Within GFN1-xTB (tight binding), CuAgI2 [P-4m2] is found to have a G_VRH of 12.45 GPa, a Young's modulus (Voigt–Reuss–Hill average) of 34.33 GPa, a Poisson's ratio (Hill) of 0.379, a speed of sound (longitudinal, polycrystalline) of 3.436 km/s, a polycrystalline transverse sound velocity of 1.518 km/s and a Debye temperature ΘD from the average sound velocity of 159.6 K.

Within GFN1-xTB (tight binding), ordered AlAs0.75P0.25 [P-43m] is found to have a G_VRH of 30.47 GPa, a Young's modulus (Voigt–Reuss–Hill average) of 79.60 GPa, a highest Γ-point phonon frequency of the simulation cell of 386.3 cm⁻¹, a mixing enthalpy with respect to F-43m AlAs and F-43m AlP of -20.06 meV atom⁻¹, a Poisson's ratio (Hill) of 0.306 and a hardness (Vickers, empirical estimate) of 4.600 GPa.

ordered AlAs0.5Sb0.5 [P-4m2] was studied in PET-OMat-S (machine-learned potential), where its G_VRH equals 32.75 GPa, its Young's modulus (Voigt–Reuss–Hill average) equals 82.56 GPa, its elastic stiffness constant C11 equals 107.7 GPa, its elastic stiffness constant C12 equals 22.56 GPa, its elastic stiffness constant C13 equals 42.12 GPa and its elastic stiffness constant C33 equals 87.74 GPa.

Within PET-OMAD-S (machine-learned potential), tetragonal silver indium sulfide is found to have a G_VRH of 15.30 GPa, a Young's modulus (Voigt–Reuss–Hill average) of 42.33 GPa, an elastic stiffness constant C11 of 73.15 GPa, an elastic stiffness constant C12 of 55.74 GPa, an elastic stiffness constant C13 of 54.72 GPa and an elastic stiffness constant C33 of 69.30 GPa.

Within PET-OMAD-S (machine-learned potential), B1 zirconium carbide (at 12 GPa) is found to have a G_VRH of 161.6 GPa, a Young's modulus (Voigt–Reuss–Hill average) of 401.0 GPa, an elastic stiffness constant C11 of 582.5 GPa, an elastic stiffness constant C12 of 95.69 GPa, an elastic stiffness constant C44 of 122.1 GPa and a Poisson's ratio (Hill) of 0.241. In the lab, ZrC (Fm-3m) at ambient pressure shows a shear modulus of 172 GPa (single crystal, 298 K, carbon-deficient, C/Zr 0.89-0.94), a Young's modulus of 400 GPa (ceramic, typical value), a C44 of 159.3 GPa (single crystal, 298 K, carbon-deficient, ZrC0.89 to ZrC0.94) and a Poisson's ratio of 0.2. In the lab, ZrC (rock salt, Fm-3m) at ambient pressure shows a C11 of 472 GPa (single crystal) and a C12 of 98.7 GPa (single crystal).

B1 indium nitride was studied in GGA-PBEsol, where its G_VRH equals 104.6 GPa, its Young's modulus (Voigt–Reuss–Hill average) equals 262.6 GPa, its energy relative to wurtzite equals 165.3 meV atom⁻¹, its Poisson's ratio (Hill) equals 0.255, its speed of sound (longitudinal, polycrystalline) equals 6.111 km/s and its polycrystalline transverse sound velocity equals 3.503 km/s.

Ga3AlN2Sb2 [Cm] was studied in PET-MAD-S 1.6 (machine-learned potential), where its G_VRH equals 39.12 GPa, its Young's modulus (Voigt–Reuss–Hill average) equals 101.8 GPa, its Poisson's ratio (Hill) equals 0.301, its speed of sound (longitudinal, polycrystalline) equals 4.895 km/s, its polycrystalline transverse sound velocity equals 2.610 km/s and its Debye temperature ΘD from the average sound velocity equals 329.1 K.

In2GaN3 [Immm] was studied in MACE-MPA-0 (machine-learned potential), where its G_VRH equals 96.37 GPa, its Young's modulus (Voigt–Reuss–Hill average) equals 244.6 GPa, its Poisson's ratio (Hill) equals 0.269, its speed of sound (longitudinal, polycrystalline) equals 6.207 km/s, its polycrystalline transverse sound velocity equals 3.490 km/s and its Debye temperature ΘD from the average sound velocity equals 505.8 K.

Within GGA-PBEsol, LuScO3 (lutetium scandate) [P3m1] is found to have a G_VRH of 39.63 GPa, a Young's modulus (Voigt–Reuss–Hill average) of 110.4 GPa, an elastic stiffness constant C11 of 288.4 GPa, an elastic stiffness constant C12 of 170.7 GPa and an elastic stiffness constant C13 of 117.4 GPa.

Within GGA-PBEsol, PtS (platinum(II) sulfide) [P42/mmc] (uniaxially strained by +0.5% along [001]) is found to have a G_VRH of 34.25 GPa, a Young's modulus (Voigt–Reuss–Hill average) of 95.45 GPa, an elastic stiffness constant C11 of 210.7 GPa, an elastic stiffness constant C12 of 66.12 GPa and an elastic stiffness constant C13 of 139.4 GPa.

Within PET-OMAD-S (machine-learned potential), B2 YIn [Pm-3m] is found to have a G_VRH of 22.81 GPa, a Young's modulus (Voigt–Reuss–Hill average) of 60.59 GPa, an elastic stiffness constant C11 of 68.63 GPa, an elastic stiffness constant C12 of 53.91 GPa, an elastic stiffness constant C44 of 46.35 GPa and a Poisson's ratio (Hill) of 0.328.

Within PET-OMAD-S (machine-learned potential), Y4P3S [Pm-3m] is found to have a G_VRH of 58.39 GPa, a Young's modulus (Voigt–Reuss–Hill average) of 145.9 GPa, a highest Γ-point phonon frequency of the simulation cell of 289.0 cm⁻¹, a mixing enthalpy with respect to Fm-3m YS and Fm-3m YP of -52.52 meV atom⁻¹, a Poisson's ratio (Hill) of 0.250 and a speed of sound (longitudinal, polycrystalline) of 6.153 km/s.